Computed values

[B3LYP] Mn2BaP2 in I4/mmm, no. 139: spin moment of Mn = 4.03 μB [lab value: ordered moment = 4.2 μB (ThCr2Si2-type tetragonal, powder, for Mn, neutron diffraction)]
[r²SCAN+D4] alpha-Mn3O4: spin moment of Mn = 3.91 μB [lab value: ordered moment = 4.65 μB (for Mn, the largest, on the Mn²⁺ site, at 4.2 K, by neutron diffraction)]
[r²SCAN0] hexagonal Mn5Si3 in P6_3/mcm, no. 193: spin moment of Mn = 4.16 μB [lab value: ordered moment = 2.3 μB (for Mn, the largest of the sites' moments)]